Tl2CuCoO4 (Fddd) was studied in r²SCAN+U+rVV10, where its volume equals 19 Å^3/atom. Within DFT-PBEsol, Ag2 Cu1 Pd5 (I4/mmm, #139) is found to have a lowest ω_opt(Γ) (< 0 if imaginary) of 76.52 cm⁻¹, a basal-plane ρe-ph at 300 K of 4.359 micro-ohm cm, a phonon-limited electrical resistivity ρc at 300 K of 5.580 micro-ohm cm, an EPC constant λ of 0.165 and an electronic MFP λe (T = 300 K) of 22.33 nm. Within hybrid DFT (HSE06), P_i in Ca2 P2 Sr1 (P-3m1, #164) (remark: further charges may be stable) is found to have an E(3+/2+) - E_VBM of 0.21 eV, an E_CBM - E(3+/2+) of 2.11 eV, an E(2+/+) - E_VBM of 0.28 eV, an E_CBM - E(2+/+) of 2.04 eV, an E(+/-) - E_VBM of 1.22 eV and an E_CBM - E(+/-) of 1.10 eV. F6 K2 Na1 Tl1 (1 0 0) (Fm-3m, #225) (a half layer of K2F2 termination above NaTlF4, from the bulk band edges) was studied in hybrid DFT (HSE06), where its surface electron affinity (EA) equals 2.5 eV. Ti6RhSn2 (P-62m) was studied in DFT (r2SCAN), where its plasma frequency equals 3.53 eV, its Fermi-surface rms average of vF equals 3.20 ×10⁵ m/s, its product of resistivity and mean free path equals 13.1 ×10⁻¹⁶ Ω m², its plasma frequency along the direction where it is lowest equals 1.54 eV, its maximum plasma energy ħω_p equals 5.71 eV and its product of resistivity and electron mean free path along the most favourable axis equals 5.19 ×10⁻¹⁶ Ω m². Within a photovoltaic cell's simulation (drift-diffusion, with G0W0's gap and AMSET on r²SCAN's bands), chalcopyrite CdSiAs2 (I-42d, #122) (light: lamp, lifetime: 1, gap: G0W0, bands: semilocal) is found to have a PCE under the lamp of 21.4 %, a PV cell open circuit voltage under lamp irradiation of 0.62 V, a Jsc/Pin under the lamp of 470 mA/W and a FF under lamp light of 74 %. Ce3 Li3 S8 U1 (R-3m, #166) was studied in DFT (r2SCAN), where its volume equals 24 Å^3/atom. Au1 Ga1 O2 (01-12) (R-3m, #166) (O termination above AuGa, from the bulk band edges) was studied in hybrid DFT (HSE06), where its surface ionization energy equals 5.4 eV. H_i in Ag1 C6 F5 (Cmcm, #63) was studied in r²SCAN+rVV10 with HSE06 band edges, where its E(+/0) - E_VBM equals 0.46 eV, its donor ionization energy (+/0) equals 3.53 eV, its acceptor ionization energy (0/-) equals 2.45 eV and its E_CBM - E(0/-) equals 1.54 eV. Within DFT-PBEsol, NbRu8 (I4/mmm) is found to have a density of states within about 0.2 eV of the Fermi energy of 1.097 states/eV per atom. Co4 Ni2 Pt3 (C2/m, #12) was studied in EAM (force field), where its polycrystalline shear modulus in the Voigt-Reuss-Hill approximation equals 57.50 GPa, its Young's modulus E in the Hill approximation equals 156.6 GPa, its highest Γ-point phonon frequency of the simulation cell equals 277.6 cm⁻¹, its alloy formation enthalpy from the P-3m1 parent compounds Ni2Pt and Co2Pt equals 1.206 meV atom⁻¹, its Poisson's ratio (Voigt–Reuss–Hill average) equals 0.362 and its longitudinal acoustic velocity (polycrystalline average) equals 4.335 km/s. Within DFT (r2SCAN), Cu3 Se4 (C2/m, #12) (remark: metallic, and in good metals electrons carry most of the heat) is found to have a ratio of bulk to shear moduli (K/G) of 4.36, a longitudinal wave speed cL of 3.96 km/s, a speed of sound (transverse waves) of 1.66 km/s, a Debye sound velocity vD of 1.88 km/s, a Debye temperature (ΘD) of 211 K and a minimum lattice thermal conductivity of 0.58 W/mK. Within hybrid DFT (HSE06), Fe1 Mg14 O16 Sr1 (Pmmm, #47) is found to have a magnitude of the largest Fe magnetic moment within atomic spheres of 3.32 μB. Within DFT (r2SCAN), Ca2 Nb1 Pt3 Si4 (P-4m2, #115) is found to have a calculated energy gap including spin-orbit interaction of 0.00 eV. Within r²SCAN+U, MgCoF5 (Immm) is found to have an abs(CQ) for Co of 231 MHz and a highest Co NQR frequency of 49.4 MHz. In experiments on ZnIn2S4 (P-3m1), the volume is 22.63 Å³/atom (diffraction). Within r²SCAN+rVV10, hexagonal ZnIn2S4 (P-3m1, #164) is found to have a volume of 23 Å^3/atom.